Simulation summary

Compound, Symmetry, System, Theory, Remark, Result, experiment
ZnSnO (zinc tin oxide), P3m1, -, r²SCAN+rVV10, -, volume 16.7 Å³/atom, -
Ni₂CuAuN (nickel copper gold nitride), P4/mmm, -, r²SCAN, -, states at Fermi level with spin-orbit coupling 0.48 per eV per atom, -
MgCdSb₄ (magnesium cadmium antimonide), F222, "temperature: 600, bands: hse06, carriers: electrons, doping: 19", "strained cells' levels (r²SCAN, without spin-orbit coupling)", -, electrons' deformation potential 3.3 eV, -
Hf₂FePtSb₂ (hafnium iron platinum antimonide), I4̄2d, -, r²SCAN, -, volume 19.9 Å³/atom, -
Sr2Pt(OH)8, P21/c, Li on Sr's site, r²SCAN with HSE06 band edges, further charges may be stable, unpaired electrons (charge 0) 1; unpaired electrons (charge -1) 0.00, -
K₈Na₃LiP₄ (potassium sodium lithium phosphide), Imm2, -, GGA-PBEsol, -, volume 29.1 Å³/atom, -
Nb₄InC₂As, P6̄m2, -, r²SCAN, -, net moment 0.00 μB/atom, -
BeAl2SiO6, Pnma, -, a fit to the RPA's screening (on r²SCAN's bands), -, inverse range of the screening 1.53 Å⁻¹, -
ZnN₆ (zinc nitride), C2, under 2 GPa pressure, r²SCAN, -, computed band gap 3.62 eV, -
Fm-3m KCl(100) on P213 FeSi(100), -, -, r²SCAN+rVV10, -, work of separation 0.818 J/m²; shortest distance across 2.42 Å; interface dipole -2.06 eV, -
YZnAsO, P4/nmm, O on As's site, r²SCAN with HSE06 band edges, -, zero phonon line (hole capture at charge 0) 1.15 eV; relaxation energy (hole capture at charge 0) 0.93 eV, -
m-HfO₂, -, pair made of N on the O site and Ti on the Hf site (N_O–Ti_Hf), r²SCAN, -, metastable transition level above valence band (+4/+3) 0.04 eV; metastable transition level above valence band (+2/+1) 1.22 eV; metastable transition level above valence band (+1/0) 1.10 eV; metastable transition level above valence band (0/-1) 1.02 eV, -
Sb₃Te₂S₈, C2/m, -, r²SCAN+rVV10, -, wavelength (dip in reflectance) 490 nm; reflectance (dip in reflectance) 40 %, -
NbWB (niobium tungsten boride), Cmcm, -, r²SCAN, -, elastic constant (C11) 512 GPa; elastic constant (C12) 174 GPa; elastic constant (C13) 175 GPa; elastic constant (C22) 551 GPa; elastic constant (C23) 164 GPa; elastic constant (C33) 544 GPa, -
VCu2, I4/mmm, -, r²SCAN, -, interband ε2 (0.5 eV) 62; interband ε2 (0.75 eV) 37; interband ε2 (1 eV) 28; interband ε2 (1.25 eV) 25; interband ε2 (1.5 eV) 21; interband ε2 (2 eV) 18, -
tetragonal Fe₂B, I4/mcm, under 16 GPa pressure, MACE-MPA-0 (machine-learned potential), -, lowest optical phonon at the zone centre (negative if imaginary) 95.43 cm⁻¹, -
TiVFeRu, P4mm, -, r²SCAN, -, net moment 0.20 μB/atom, -
ZnAlCr₄S₈ (zinc aluminum chromium sulfide), F4̄3m, -, r²SCAN, -, interband ε2 (3 eV) 4.7; interband ε2 (5 eV) 8.2, -
Mg-Rh-Cu compound MgRhCu₂, P4/mmm, -, HSE, -, density of states within about 0.2 eV of the Fermi level 0.316 states/eV per atom; mean Fermi velocity 6.456 10⁵ m/s, -
Fe₁₄Ru₄IrGa₄Te₄, P4/mmm, -, r²SCAN, -, net moment 1.61 μB/atom, -
Ba₂HFI₂, P4̄m2, +1.6% uniaxial deformation along [110], GGA-PBEsol, -, lowest optical phonon at the zone centre (negative if imaginary) 63.25 cm⁻¹; mean electronic relative permittivity 4.363; long-wavelength refractive index (mean over directions) 2.089, -
Mg₃ZnS₄ (magnesium zinc sulfide), P4̄3m, "S monovacancy (V_S), under the most favorable growth conditions for the defect", r²SCAN with HSE06 band edges, -, formation energy with Fermi level at valence band top (charge +2) -1.76 eV; formation energy with Fermi level at valence band top (charge +1) 0.41 eV; formation energy with Fermi level at valence band top (charge 0) 2.62 eV; formation energy with Fermi level at valence band top (charge -1) 6.54 eV; formation energy with Fermi level at valence band top (charge -2) 10.95 eV, -
Fd3̄m Ca₂Ta₂O₇(110)/C2/c LiTa₃O₈(110) interface, -, -, r²SCAN+rVV10, -, work of separation 1.19 J/m²; shortest distance across 1.92 Å; interface dipole -2.38 eV, -
NaAc₃Mn₂O₉ (sodium actinium manganese oxide), P3̄m1, -, r²SCAN+U, -, computed least direct gap 3.04 eV; computed band gap with spin-orbit coupling 2.76 eV, -
CaC2O4·3H2O, P-1, -, HSE, -, computed least direct gap 5.47 eV; computed band gap with spin-orbit coupling 5.44 eV, -
Hf₃TiS₈ (hafnium titanium sulfide), R3̄m, "ultrathin sheet, thickness of 3 layers", r²SCAN+D3(BJ), -, cleavage energy 0.37 J/m2, -
Mn₂Co₄Zn₂C (manganese cobalt zinc carbide), I4/mmm, -, r²SCAN, -, interband ε2 (3 eV) 14; interband ε2 (5 eV) 7.5, -
Na₂CaSnSTe₃, Cm, "(100) biaxial strain, ε = +3%", r²SCAN, without LO-TO splitting, top optical phonon 306 cm-1, -
YCuSnS₃ (yttrium copper tin sulfide), Pnma, -, r²SCAN, -, "electrons per atom (filled shells, Y 4d) 1.8; electrons per atom (filled shells, Cu 3d) 9.7; band centre from the valence band top (filled shells, Cu 3d) -2.04 eV; electrons per atom (filled shells, Sn 5s) 1.9; band centre from the valence band top (filled shells, Sn 5s) -5.60 eV; electrons per atom (filled shells, Sn 5p) 1.6", -
Ce-Ni-Zn compound Ce₂Ni₅Zn₂, R3̄m, -, r²SCAN, -, volume 14.9 Å³/atom, "volume = 14.42 Å³/atom (293 K, diffraction)"
TlMnCrCl6, P312, -, HSE, -, sizes of the largest moments within atomic spheres (Mn) 4.50 μB; sizes of the largest moments within atomic spheres (Cr) 2.78 μB, -
Sc₂C (scandium carbide), P3̄m1, -, r²SCAN, -, net moment 0.00 μB/atom, -